According to DFT (r2SCAN), Al4Ir3La2Ni in P-4m2, tetragonal has a field gradient Vzz (La) of 3.82 ×10²¹ V/m², a field gradient's asymmetry (La) of 0.31, a quadrupole coupling size (La) of 19.0 MHz, a highest NQR line (La) of 4.04 MHz, a field gradient Vzz (Ni) of 0.31 ×10²¹ V/m² and a field gradient's asymmetry (Ni) of 0.00.
According to DFT (r2SCAN), ordered LaIn1.5Ga0.5 in Fmmm, orthorhombic has a field gradient Vzz (Ga) of 0.43 ×10²¹ V/m², a field gradient's asymmetry (Ga) of 0.06, a quadrupole coupling size (Ga) of 1.77 MHz and a highest NQR line (Ga) of 0.885 MHz.
According to DFT (r2SCAN), Hf3Zr2Pt2 in C2/m has a field gradient Vzz (Zr) of -4.67 ×10²¹ V/m², a field gradient's asymmetry (Zr) of 0.58, a quadrupole coupling size (Zr) of 19.9 MHz and a highest NQR line (Zr) of 5.63 MHz.
At the r²SCAN+rVV10 level, Hg3Br5F in P-1 shows a field gradient Vzz (F) of 13.5 ×10²¹ V/m² and a field gradient's asymmetry (F) of 0.38.
At the r²SCAN+U level, NiSO4·H2O in C2/c, monoclinic shows a field gradient Vzz (Ni) of 1.94 ×10²¹ V/m², a field gradient's asymmetry (Ni) of 0.57, a quadrupole coupling size (Ni) of 7.59 MHz, a highest NQR line (Ni) of 4.00 MHz, a field gradient Vzz (H) of 3.01 ×10²¹ V/m² and a field gradient's asymmetry (H) of 0.06.
At the DFT (r2SCAN) level, AuMg23Y6 in Fm-3m, cubic shows a field gradient Vzz (Y) of -0.95 ×10²¹ V/m², a field gradient's asymmetry (Y) of 0.00 and a field gradient Vzz (Au) of 0.00 ×10²¹ V/m².
At the r²SCAN+rVV10 level, BiLa2S in R-3m, rhombohedral shows a field gradient Vzz (La) of 1.93 ×10²¹ V/m², a field gradient's asymmetry (La) of 0.00, a quadrupole coupling size (La) of 9.61 MHz, a highest NQR line (La) of 2.06 MHz, a field gradient Vzz (Bi) of 3.09 ×10²¹ V/m² and a field gradient's asymmetry (Bi) of 0.00.
At the DFT (r2SCAN) level, CdP2O6 in Pbca shows a field gradient Vzz (Cd) of -8.27 ×10²¹ V/m² and a field gradient's asymmetry (Cd) of 0.56.
At the DFT (r2SCAN) level, LaMgAuZn2 in Imm2 shows a field gradient Vzz (La) of 7.26 ×10²¹ V/m², a field gradient's asymmetry (La) of 0.04, a quadrupole coupling size (La) of 36.2 MHz, a highest NQR line (La) of 7.75 MHz, a field gradient Vzz (Mg) of -1.19 ×10²¹ V/m² and a field gradient's asymmetry (Mg) of 0.22.
According to r²SCAN+rVV10, InSn4Se5 in Immm has a field gradient Vzz (In) of -0.20 ×10²¹ V/m², a field gradient's asymmetry (In) of 0.65, a quadrupole coupling size (In) of 3.77 MHz and a highest NQR line (In) of 0.606 MHz.
According to DFT (r2SCAN), Nb3WMo in C2/m has a field gradient Vzz (W) of 3.48 ×10²¹ V/m², a field gradient's asymmetry (W) of 0.30, a field gradient Vzz (Mo) of 2.29 ×10²¹ V/m², a field gradient's asymmetry (Mo) of 0.69, a quadrupole coupling size (Mo) of 1.22 MHz and a highest NQR line (Mo) of 0.339 MHz.
According to DFT (r2SCAN), FeIrRh in I4mm, tetragonal has a field gradient Vzz (Fe) of -2.12 ×10²¹ V/m², a field gradient's asymmetry (Fe) of 0.62, a field gradient Vzz (Rh) of -1.00 ×10²¹ V/m² and a field gradient's asymmetry (Rh) of 0.69.
According to DFT (r2SCAN), Al2CaNi2 in P4/nmm, tetragonal has a field gradient Vzz (Ca) of 0.60 ×10²¹ V/m², a field gradient's asymmetry (Ca) of 0.00, a quadrupole coupling size (Ca) of 0.593 MHz and a highest NQR line (Ca) of 0.127 MHz.
According to DFT (r2SCAN), VIrP in Pnma has a field gradient Vzz (V) of 2.58 ×10²¹ V/m², a field gradient's asymmetry (V) of 0.73, a quadrupole coupling size (V) of 3.25 MHz, a highest NQR line (V) of 0.657 MHz, a field gradient Vzz (P) of -1.33 ×10²¹ V/m² and a field gradient's asymmetry (P) of 0.46.
According to DFT (r2SCAN), BiP2S3Sc6 in C2/m, monoclinic has a field gradient Vzz (Bi) of 10.6 ×10²¹ V/m², a field gradient's asymmetry (Bi) of 0.30, a quadrupole coupling size (Bi) of 108 MHz, a highest NQR line (Bi) of 17.9 MHz, a field gradient Vzz (P) of 0.35 ×10²¹ V/m² and a field gradient's asymmetry (P) of 0.39.
At the r²SCAN+U level, RbCr3F9 in P6/mmm shows a field gradient Vzz (Rb) of 2.66 ×10²¹ V/m², a field gradient's asymmetry (Rb) of 0.00, a quadrupole coupling size (Rb) of 8.58 MHz, a highest NQR line (Rb) of 4.29 MHz, a field gradient Vzz (Cr) of -5.00 ×10²¹ V/m² and a field gradient's asymmetry (Cr) of 0.27.
At the DFT (r2SCAN) level, Ti2PtZn2 in I4/mmm shows a field gradient Vzz (Ti) of 1.55 ×10²¹ V/m², a field gradient's asymmetry (Ti) of 0.00, a quadrupole coupling size (Ti) of 9.28 MHz, a highest NQR line (Ti) of 1.99 MHz, a field gradient Vzz (Zn) of -1.55 ×10²¹ V/m² and a field gradient's asymmetry (Zn) of 0.00.
According to r²SCAN+U, F6MoNa3 in P2_1/c, monoclinic has a field gradient Vzz (Mo) of -1.25 ×10²¹ V/m², a field gradient's asymmetry (Mo) of 0.77, a quadrupole coupling size (Mo) of 0.666 MHz and a highest NQR line (Mo) of 0.183 MHz.
At the DFT (r2SCAN) level, Ca2Cu5Si3 in Ibam, orthorhombic shows a field gradient Vzz (Ca) of 1.08 ×10²¹ V/m², a field gradient's asymmetry (Ca) of 0.41, a quadrupole coupling size (Ca) of 1.07 MHz and a highest NQR line (Ca) of 0.225 MHz.
According to r²SCAN+U, CoF6Ru in R-3, rhombohedral has a field gradient Vzz (Co) of 9.02 ×10²¹ V/m², a field gradient's asymmetry (Co) of 0.23, a quadrupole coupling size (Co) of 91.6 MHz, a highest NQR line (Co) of 19.5 MHz, a field gradient Vzz (Ru) of 24.1 ×10²¹ V/m² and a field gradient's asymmetry (Ru) of 0.06.
According to DFT (r2SCAN), SrCoSn2 in Cmcm has a field gradient Vzz (Sr) of 1.87 ×10²¹ V/m², a field gradient's asymmetry (Sr) of 0.67, a quadrupole coupling size (Sr) of 13.8 MHz, a highest NQR line (Sr) of 2.21 MHz, a field gradient Vzz (Co) of 3.51 ×10²¹ V/m² and a field gradient's asymmetry (Co) of 0.25.
According to DFT (r2SCAN), Ta3V2W in Cmmm, orthorhombic has a field gradient Vzz (W) of 3.81 ×10²¹ V/m² and a field gradient's asymmetry (W) of 0.76.
At the DFT (r2SCAN) level, TiV5Ga2 in P-4m2 shows a field gradient Vzz (Ti) of -1.45 ×10²¹ V/m², a field gradient's asymmetry (Ti) of 0.42, a quadrupole coupling size (Ti) of 8.63 MHz, a highest NQR line (Ti) of 1.82 MHz, a field gradient Vzz (Ga) of 0.95 ×10²¹ V/m² and a field gradient's asymmetry (Ga) of 0.91.
When SrSO4 (Pnma) is measured, the field gradient asymmetry is 0.7 (for Sr, by solid-state NMR, on a powder), the quadrupole coupling is 28.3 MHz (for Sr, for ⁸⁷Sr, by solid-state NMR, on a powder) and the field gradient asymmetry is 0.84 (for S, give or take 0.1, by solid-state NMR). According to DFT (r2SCAN), celestine (strontium sulfate) has a field gradient Vzz (Sr) of 4.44 ×10²¹ V/m², a field gradient's asymmetry (Sr) of 0.78, a quadrupole coupling size (Sr) of 32.7 MHz, a highest NQR line (Sr) of 5.18 MHz, a field gradient Vzz (S) of -0.60 ×10²¹ V/m² and a field gradient's asymmetry (S) of 0.88.
At the DFT (r2SCAN) level, CaIrZn3 in Cmcm, orthorhombic shows a field gradient Vzz (Ca) of -3.85 ×10²¹ V/m², a field gradient's asymmetry (Ca) of 0.11, a quadrupole coupling size (Ca) of 3.80 MHz and a highest NQR line (Ca) of 0.812 MHz.
According to r²SCAN+U, Rb2PuI2Br4 in C2/m has a field gradient Vzz (Rb) of 0.46 ×10²¹ V/m², a field gradient's asymmetry (Rb) of 0.05, a quadrupole coupling size (Rb) of 1.48 MHz, a highest NQR line (Rb) of 0.742 MHz, a field gradient Vzz (I) of 18.9 ×10²¹ V/m² and a field gradient's asymmetry (I) of 0.01.
According to DFT (r2SCAN), Rb3K(SeO3)2 in P-3m1 has a field gradient Vzz (O) of 13.5 ×10²¹ V/m², a field gradient's asymmetry (O) of 0.10, a quadrupole coupling size (O) of 8.33 MHz and a highest NQR line (O) of 2.49 MHz.
According to r²SCAN+rVV10, As3Bi in R-3m, rhombohedral has a field gradient Vzz (Bi) of -2.01 ×10²¹ V/m², a field gradient's asymmetry (Bi) of 0.00, a quadrupole coupling size (Bi) of 20.5 MHz, a highest NQR line (Bi) of 3.41 MHz, a field gradient Vzz (As) of -7.70 ×10²¹ V/m² and a field gradient's asymmetry (As) of 0.94.
According to DFT (r2SCAN), Ag2AlCaS4 in I-42m, tetragonal has a field gradient Vzz (Ag) of 11.8 ×10²¹ V/m², a field gradient's asymmetry (Ag) of 0.00, a field gradient Vzz (Ca) of -2.64 ×10²¹ V/m², a field gradient's asymmetry (Ca) of 0.00, a quadrupole coupling size (Ca) of 2.60 MHz and a highest NQR line (Ca) of 0.557 MHz.
According to r²SCAN+rVV10, Ba2S6TaY in Fm-3m, cubic has a field gradient Vzz (Ba) of 0.00 ×10²¹ V/m², a field gradient Vzz (Y) of 0.00 ×10²¹ V/m², a field gradient Vzz (Ta) of 0.00 ×10²¹ V/m², a field gradient Vzz (S) of 0.82 ×10²¹ V/m², a field gradient's asymmetry (S) of 0.00 and a quadrupole coupling size (S) of 1.37 MHz.
At the DFT (r2SCAN) level, Mg2Pr in Fd-3m, cubic shows a field gradient Vzz (Pr) of 0.00 ×10²¹ V/m², a field gradient Vzz (Mg) of 0.74 ×10²¹ V/m², a field gradient's asymmetry (Mg) of 0.00, a quadrupole coupling size (Mg) of 3.55 MHz and a highest NQR line (Mg) of 1.07 MHz.
According to DFT (r2SCAN), InLa2Sc in I4/mmm, tetragonal has a field gradient Vzz (La) of -12.8 ×10²¹ V/m², a field gradient's asymmetry (La) of 0.00, a quadrupole coupling size (La) of 63.9 MHz, a highest NQR line (La) of 13.7 MHz, a field gradient Vzz (Sc) of -0.91 ×10²¹ V/m² and a field gradient's asymmetry (Sc) of 0.00.